Calculated properties

Mg3ZnSe4 in P-43m | HSEsol | calculated bandgap energy: 3.14 eV
YLi₄Ag in F4̄3m | HISS | calculated bandgap energy: 0.00 eV
CsCdI₃ (cesium cadmium triiodide) in C2/m | r²SCAN+rVV10 | calculated bandgap energy: 3.17 eV
Cs₃KCu₂P₂ in Pm | HSE06 hybrid DFT | calculated bandgap energy: 1.49 eV
C₁₂H₃₆Cl₂MoP₄ in I4̄2m | r²SCAN+rVV10 | calculated bandgap energy: 1.64 eV
Fe4Cd3Ge in P4/mmm | TM | calculated bandgap energy: 0.00 eV
Tl₂USbTe₄ in P2/m | HSE06 hybrid DFT | calculated bandgap energy: 0.61 eV
Sr₃NiO₄ in I4/mmm | r²SCAN+U | calculated bandgap energy: 2.78 eV
ZnSnO₃ (zinc metastannate) in R32 | HSE06@PBE | calculated bandgap energy: 2.99 eV [experimental value: ZnSnO3 (R-3): optical gap 3.7 eV (at an unstated temperature, by optical absorption)]
AgMnCl4 in C2/c | HSE06 hybrid DFT | calculated bandgap energy: 1.29 eV
CPO2NF2 in I-4 | HSE06 hybrid DFT | calculated bandgap energy: 7.83 eV
Ba₃GdRe₂O₉ in P6₃/mmc | r2SCAN meta-GGA | calculated bandgap energy: 0.00 eV
Zr₃GeO in Cmcm | r2SCAN meta-GGA | calculated bandgap energy: 0.00 eV
scheelite-type barium tungstate, pressurized to 1.5 GPa | HSE03+SOC | calculated bandgap energy: 6.02 eV
(112̄0)-oriented MgCd₃STe₃ surface in R3m, film 4.5 angstroms in thickness | GGA-PBEsol | calculated bandgap energy: 2.22 eV
UZr₂S₆ in P3̄1m | HSE06 hybrid DFT | calculated bandgap energy: 1.68 eV
C₉H₁₄CuF₃O₃S in P1̄ | HSE06 hybrid DFT | calculated bandgap energy: 5.61 eV
Zr₃Ru in P4/mmm | r2SCAN meta-GGA | calculated bandgap energy: 0.00 eV
(101̄0)-oriented Sr₂Mg₆Zn₃ surface in P6̄2m, film 7.4 angstroms in thickness | HSE06 hybrid DFT | calculated bandgap energy: 0.00 eV
ordered In₀.₅Ga₀.₅Sb₂ in P3̄m1 | r²SCAN+rVV10 | calculated bandgap energy: 0.00 eV
Cs₂MgMnH₆ in P3̄m1 | HSE06 hybrid DFT | calculated bandgap energy: 2.57 eV
CsRb₂CaF₅ in Immm | r2SCAN meta-GGA | calculated bandgap energy: 6.50 eV
CH₃GeNO in Pnma, pressurized to 4 GPa | HSE06+D3 | calculated bandgap energy: 6.46 eV
Ra₂Ti₃Ta₄O₁₈ in P2₁/c, start: r²SCAN | GW (G0W0@r²SCAN) | calculated bandgap energy: 4.90 eV